DFT results

When Hf2Pd2InBi (I-42d, No. 122) is calculated with HSE06 + spin-orbit coupling, the undoped Seebeck coefficient (a, 300 K) is -245 μV/K, the undoped Seebeck coefficient (a, 600 K) is -93 μV/K, the undoped Seebeck coefficient (a, 900 K) is -63 μV/K, the undoped Seebeck coefficient (c, 300 K) is -56 μV/K, the undoped Seebeck coefficient (c, 600 K) is -74 μV/K and the undoped Seebeck coefficient (c, 900 K) is -52 μV/K. When Pt5CdAs (P4/mmm, No. 123) is calculated with r²SCAN, the field gradient Vzz (Cd) is 0.47 ×10²¹ V/m², the field gradient's asymmetry (Cd) is 0.00, the field gradient Vzz (As) is 3.13 ×10²¹ V/m², the field gradient's asymmetry (As) is 0.00, the quadrupole coupling size (As) is 23.5 MHz and the highest NQR line (As) is 11.8 MHz. When AgHg2BSe4 (I-4) is calculated with r²SCAN + spin-orbit coupling (remark: The undoped crystal's own electrons and holes change the coefficient by 10 μV/K or more up to 10¹⁸ per cm³ at 300 K, up to 10¹⁹ at 600 K and up to 10²⁰ at 900 K, and the second set's often at heavier doping and lower temperature too. Those values, of which some even have their sign reversed, hang on the gap, and on giving electrons and holes the same relaxation time. r2SCAN usually makes a gap too narrow. HSE06 gives these bands a gap of 0.59 eV), the undoped Seebeck coefficient with scattering by density of states (300 K) is -124 μV/K, the undoped Seebeck coefficient with scattering by density of states (600 K) is -63 μV/K and the undoped Seebeck coefficient with scattering by density of states (900 K) is -44 μV/K. We ran LDA on rock-salt LaSb (Fm-3m) and found that its formation energy is -1.26 eV per atom. In experiments on LaSb (Fm-3m), the formation enthalpy is -261.1 kJ/mol (300 K, direct-reaction isoperibol calorimetry).